Simulation summary

lead manganese indium bromide (Pb₂MnInBr₈) (No. 10); HSE06; largest magnitude of the magnetisation integrated over one Mn-centred atomic sphere 4.56 μB; largest magnitude of the magnetisation integrated over one In-centred atomic sphere 0.30 μB
lanthanum platinum gallium antimonide (La₂Pt₄GaSb₃) (No. 115); r2SCAN; ω_p 4.23 eV; rms band velocity at the Fermi level 6.22 ×10⁵ m/s; electrical resistivity times electron MFP 18.5 ×10⁻¹⁶ Ω m²; minimum plasma frequency 3.36 eV; maximum plasma frequency 4.61 eV; ρ_0λ along the best axis 15.6 ×10⁻¹⁶ Ω m²
palladium iridium sulfide (PdIr₅S₈) (No. 216); r2SCAN; Pd 4d electron count per atom (filled states) 9.1; occupied Pd 4d band center relative to the Fermi level -2.78 eV; Ir 5d electron count per atom (filled states) 7.6; occupied Ir 5d band center relative to the Fermi level -3.18 eV; S 3p electron count per atom (filled states) 4.3; occupied S 3p band center relative to the Fermi level -5.05 eV
Ba-Ag-Ga compound Ba₄Ag₃Ga (No. 25), (100) facet, Ba₂AgGa-terminated, with Ba₂Ag₂ beneath; r2SCAN; work function Φ 2.7 eV
copper hydride (CuH) (No. 186), electron transport; HSE06 + SOC; highest power factor normalised by the relaxation time at 300 K 9.3 ×10¹⁰ W/(m K² s); highest power factor normalised by the relaxation time at 600 K 26 ×10¹⁰ W/(m K² s); highest power factor normalised by the relaxation time at 900 K 52 ×10¹⁰ W/(m K² s)
Ca-Au-In compound CaAuIn (No. 62); r2SCAN; spectral reflectance R(λ) at 450 nm 59 %; spectral reflectance R(λ) at 550 nm 57 %; spectral reflectance R(λ) at 633 nm 50 %; spectral reflectance R(λ) at 650 nm 49 %
Y₂BrCl₂ (No. 12); r²SCAN+rVV10; modulus of rigidity 22.0 GPa; elastic modulus (E) 55.0 GPa; Poisson's ratio 0.25; ρ 4.11 g/cm3; bulk modulus −V(∂P/∂V) 35.6 GPa; universal elastic anisotropy (A_U) 0.47
cobalt aluminum oxide (Co₂AlO₄) (No. 74); r²SCAN+U; B/G 2.25; longitudinal sound velocity 8.04 km/s; transverse acoustic velocity 4.25 km/s; average speed of sound 4.75 km/s; θ_Debye 668 K; minimum lattice thermal conductivity 2.1 W/m-K
magnesium cadmium sulfide (Mg₂CdS₃) (No. 43); r2SCAN; electron Fröhlich coupling constant 0.854; conduction-band polaron binding energy 38 meV; electron polaron effective mass 0.31 m₀; Frohlich coupling strength for holes 2.12; hole polaron binding energy 97 meV; averaged LO-phonon energy E_LO 44 meV
K3Tl3OsO8 (C2/m); r2SCAN; heat of formation -1.2 eV per atom
pre-perovskite PbTiO₃ (No. 87); r2SCAN; square root of the per-axis mean-square displacement (MSD) of Pb at 0 K 0.036 angstrom; square root of the per-axis mean-square displacement (MSD) of Ti at 0 K 0.039 angstrom; square root of the per-axis mean-square displacement (MSD) of O at 0 K 0.060 angstrom
Ta2Re4Fe6Os (R-3m); r2SCAN; incompressibility 238 GPa
magnesium palladium fluoride (MgPdF₄) (No. 65); r2SCAN; principal component of the electric field gradient at the magnesium site 1.13 ×10²¹ V/m²; asymmetry parameter of the electric field gradient at Mg 0.05; magnitude of C_Q(Mg) 5.44 MHz; maximum magnesium nuclear quadrupole resonance (NQR) frequency 1.63 MHz
Y₃CBr₅ (No. 2); r²SCAN+rVV10 shifted to the HSE06 gap; computed onset energy in excess of the band gap E_g 0.21 eV; direct optical absorption onset E_onset at 10 μm⁻¹ 1.86 eV; absorption coefficient at 589 nm from direct transitions 22 per μm; photovoltaic efficiency limit of a 0.5 μm film from direct optical transitions 24.1 %
VNi₂Ga/ZnSe (001) Schottky contact; r²SCAN with HSE06 band edges (remark: this method failed its lab check); Schottky barrier Φ_n 0.64 eV; Schottky barrier Φ_p 1.65 eV
Mo-Al compound MoAl (No. 129); r2SCAN; real relative permittivity (n² − k²) at 633 nm 17; optical dielectric constant (imaginary part, 633 nm) 14
CuC2N3 (Cmcm), Ag on Cu's site, in equilibrium with the phases into which the crystal would decompose; r²SCAN+rVV10 with HSE06 band edges; defect formation energy at mid-gap 0.50 eV
yttrium palladium oxide (Y₂Pd₂O₅) (No. 84), at 300 K; r2SCAN; intragrain lattice thermal conductivity along a for a grain size of 100 nm 4.1 W/m-K; b-axis κ_ph within one 100 nm crystallite 4.1 W/m-K; c-axis lattice thermal conductivity of a single 100 nm grain 5.9 W/m-K
BaSbO₂Cl (No. 63), at 300 K; r2SCAN; phonon frequency at which cumulative κ_lat reaches 50% of the total 56 cm^-1; phonon frequency at which cumulative κ_lat reaches 90% of the total 329 cm^-1
Ca₂(Se₂O₅)(SeO₃) (No. 2), vacant Ca site, site 2i at 0.26 0.54 0.65; r²SCAN with HSE06 band edges (remark: further charges may be stable); (2+/0) charge transition level above the VBM 0.34 eV; (2+/0) charge transition level below the CBM 4.58 eV; (-/2-) charge transition level above the VBM 2.00 eV; (-/2-) charge transition level below the CBM 2.92 eV
magnesium zinc oxide (MgZn₂O₃) (No. 9), at 300 K; r2SCAN; frequency at 50% cumulative lattice thermal conductivity for 100 nm grains 88 cm^-1; frequency at 90% cumulative lattice thermal conductivity for 100 nm grains 176 cm^-1
BaLaCdTaO₆ (No. 8); r2SCAN; energy above the convex hull 32 meV/atom; cohesive energy per atom 6.21 eV per atom; ρ 7.66 g/cm3; spin-orbit-corrected formation energy per atom -3.002 eV per atom
iron copper phosphide (FeCuP₆) (No. 12); r2SCAN; avg. Bader vol. (Fe) 10.2 Å³; avg. Bader vol. (Cu) 11.5 Å³; avg. Bader vol. (P) 16.4 Å³
FeCoAl2 (P4/mmm); r2SCAN; optical dielectric constant (imaginary part, 633 nm) 18
tantalum oxide (TaO) (No. 166); SOGGA; atomic volume 11 Å^3/atom; vs lab value: TaO (Fm-3m): volume 10.81 Å³/atom (diffraction)
alpha-Sr₃(PO₄)₂, (0001) facet, Sr-terminated, with 3 O beneath; r2SCAN; surface formation energy 0.6 J m⁻²
potassium lithium cerium bromide (KLiCeBr₅) (No. 15); r²SCAN+U shifted to the HSE06 gap; n_c(589 nm) 1.62; refractive index along the b axis at 589 nm 1.64; RI (589 nm, ⊥ bc plane) 1.64
palladium platinum silicide (Pd₂PtSi) (No. 69); r2SCAN; volume-normalised absorption cross-section of a small spherical particle in water over 400–700 nm 14 μm²/μm³; volume-normalised absorption cross-section of a small spherical particle in water over 700–1350 nm 4.0 μm²/μm³
La3SbO3 (P-1), Ge substituting for Sb, 1 in 4; HSE06; computed E_LUMO − E_HOMO 0.000 eV
Cr₃Si/SiGe (001) Schottky contact; r2SCAN; specific interfacial energy 2.16 J m⁻²
Zr-Ni-Bi compound Zr₂Ni₂Bi (No. 127); r2SCAN; bare Drude plasma energy 3.20 eV; minimum unscreened plasma energy over polarizations 2.53 eV; lowest plasmon energy 16.04 eV; solar-weighted absorptance of an optically thick sample 41 %; fraction of daylight transmitted by a 10-nm-thick film 18 %; bandwidth of hyperbolic dispersion 0.00 eV
potassium silver thorium sulfide (K₂Ag₂ThS₄) (No. 12), +1.6% uniaxial strain along [100]; optB88-vdW; atomic volume 25 Å^3/atom